DFT results

formula  symmetry  case  method  remark  result  measured
HfCrCuS4  Imma  -  r2SCAN meta-GGA  -  main component Vzz of the EFG tensor at Cu -2.11 ×10²¹ V/m²; ηQ(Cu) 0.78; Cu quadrupolar coupling constant CQ (absolute value) 11.2 MHz; position of the highest-frequency peak in the copper NQR spectrum 6.15 MHz; main component Vzz of the EFG tensor at Cr -1.15 ×10²¹ V/m²; ηQ(Cr) 0.74  -
Ca2Ga3Al2  C2/m  -  r2SCAN meta-GGA  -  K0 53 GPa  -
Ba2In2O5(100)/Si(100) interface  -  -  r2SCAN+rVV10  -  ideal work of separation (W_sep) 2.71 J/m²; minimum interfacial distance 1.65 Å; interface dipole -1.22 eV  -
Sr3SbO6  R-3  -  r2SCAN meta-GGA  -  electronic DOS at the Fermi energy 0.71 per eV per atom  -
half-Heusler RhScTe  -  -  r2SCAN meta-GGA  -  energy above the convex hull 0.0 meV/atom; cohesive energy (E_coh) 5.11 eV per atom; density ρ 7.40 g/cm3; DFT+SOC formation energy -1.188 eV per atom  -
beta-WP2  -  -  PBEsol with spin–orbit coupling  -  ħω_ph at 50% of cumulative ρ(77 K) 19 meV  -
GaZn2PN4  I-4  carbon-on-nitrogen substitution (C_N)  r2SCAN with HSE06 band edges  -  (0/+) charge transition level above the VBM 0.64 eV; (0/+) charge transition level below the CBM 3.24 eV; (-/0) charge transition level above the VBM 1.53 eV; (-/0) charge transition level below the CBM 2.35 eV  -
Sn2AuSiAs3  Pc  -  r2SCAN+rVV10  -  density ρ 6.82 g/cm3; decomposition energy (negative if stable) 73 meV/atom; cohesive energy (E_coh) 3.58 eV per atom; electronic DOS g(EF) 0.26 per eV per atom  -
CuHf2Si4  Cmcm  -  r2SCAN meta-GGA  -  single-crystal elastic constant C11 260 GPa; single-crystal elastic constant C12 86.7 GPa; single-crystal elastic constant C13 99.3 GPa; single-crystal elastic constant C22 194 GPa; single-crystal elastic constant C23 90.0 GPa; single-crystal elastic constant C33 274 GPa  -
CaMg(TeO3)2  C2/c  -  r2SCAN meta-GGA  -  splitting of the top two valence bands 0.13 eV  -
AuRbO  I4/mmm  (101) surface plane, half a layer of Rb termination above O  r2SCAN meta-GGA  -  outward relaxation of surface Rb atoms relative to the slab center -0.15 Å  -
CrBaLi3N3  R-3  -  r2SCAN meta-GGA  -  avg. Bader charge (Li) 0.86 e; avg. Bader charge (Ba) 1.34 e; avg. Bader charge (Cr) 1.23 e; avg. Bader charge (N) -1.72 e  -
CuC10O2N2H8S2  P-1  -  r2SCAN+rVV10  -  electron effective mass mn* (density of states) 6.3 m₀; Nc at 300 K 4e+20 cm^-3; energy offset of the next same-spin conduction band 1.07 eV; energy of the opposite-spin conduction band minimum above the CBM 1.11 eV; mh* 6.1 m₀; effective hole mass for density of states calculations 3.7 m₀  -
Al5C3N  P6_3/mmc  -  r2SCAN meta-GGA  -  calculated electronic band gap 1.8 eV  Al5C3N (alloy, P63/mmc): band gap 2.2 eV
GaIBr  C2/m  -  HSE06+D3(BJ)  -  hole conductivity effective mass (directional harmonic mean) 0.754 m₀; G_VRH 7.08 GPa; VRH Young's modulus 17.85 GPa; highest zone-center phonon frequency of the computed cell 305.3 cm⁻¹; isotropic Poisson ratio (VRH) 0.260  -
MnGe2Br6  C2/m  -  r2SCAN with spin–orbit coupling  -  magnetic anisotropy energy (MAE) 0.045 meV per magnetic atom  -
PdRb2  Fm-3m  -  r2SCAN meta-GGA  -  average volume per atom 44 Å3/atom  -
YScO3(001)/CuGaSe2(110) interface, lattice match 2  -  -  r2SCAN+rVV10  -  ideal work of separation (W_sep) 1.26 J/m²; minimum interfacial distance 1.87 Å; interface dipole -0.776 eV  -
Rh2O3(II)-type Fe2O3  Pbcn  (100) surface plane, t_film = 6.9 Å  DFT-LDA  -  net magnetic moment μ 1.4 μB/atom  -
Cu4Al4Se7S  Imm2  -  r2SCAN meta-GGA  -  ΔHf -0.8 eV per atom  -
RuGdCa2O6  Pc  -  r2SCAN meta-GGA  -  shortest Ru–O bond length 1.94 Å; shortest Ca–O bond length 2.24 Å; shortest Gd–O bond length 2.27 Å  -
PtSr2Ge  R3m  -  MACE-MPA-0 (machine-learned potential)  -  K0 27 GPa  -
Pt2IrMo  Pmm2  -  r2SCAN meta-GGA  -  plasma frequency ωp 6.44 eV; r.m.s. Fermi speed 5.98 ×10⁵ m/s; λ × ρ0 7.47 ×10⁻¹⁶ Ω m²; minimum plasma frequency 4.83 eV; maximum plasma frequency 8.20 eV; resistivity × MFP along the best axis 4.89 ×10⁻¹⁶ Ω m²  -
Ag2Cu7  I4/mmm  -  r2SCAN meta-GGA  -  unscreened Drude plasma frequency ħω_p 8.71 eV; minimum Drude plasma frequency over polarization directions 8.18 eV; LSPR quality factor −ε′/ε″ (λ = 633 nm) 1.7; absorptance averaged over the solar spectrum in the opaque limit 18 %; light transmittance τv of a 10 nm layer 41 %; spectral extent of optical hyperbolicity 0.00 eV  -
HgZnTe2  P-4m2  +3% biaxial strain in the (001) plane  SOGGA11-X  -  calculated electronic band gap 2.4 eV  -
AuMg2Sr  Cmcm  -  PBEsol with spin–orbit coupling  -  ħω_ph at 50% of cumulative ρ(77 K) 9.5 meV  -
Be2ZnCdS4  Pm  on the lattice of Be2ZnCdSe4  optPBE-vdW  -  calculated minimum direct band gap 1.845 eV  -
Cd5MgS2Te4  P3m1  -  r2SCAN meta-GGA  -  wavenumber of the lowest-lying optical phonon at the Brillouin zone centre (negative if imaginary) 19.86 cm⁻¹  -
C13H15ClN2O  P2_1  -  r2SCAN with spin–orbit coupling  -  spin splitting of the valence band 0.00 meV; CB spin splitting 0.00 meV  -
Fe2TcBr8  C2/m  -  r2SCAN+U+rVV10  -  ΔHf -0.6 eV per atom  -
Mg3ZnSn2O8  P-3m1  -  rigid-ion Morse (force field)  -  average volume per atom 12 Å3/atom  -
Cd2B2O5  P-1  lithium-on-cadmium substitution (Li_Cd), 2i site at (0.23, 0.35, 0.09)  HSE06 hybrid DFT  further charges may be stable  (-/0) charge transition level above the VBM 0.78 eV; (-/0) charge transition level below the CBM 3.57 eV  -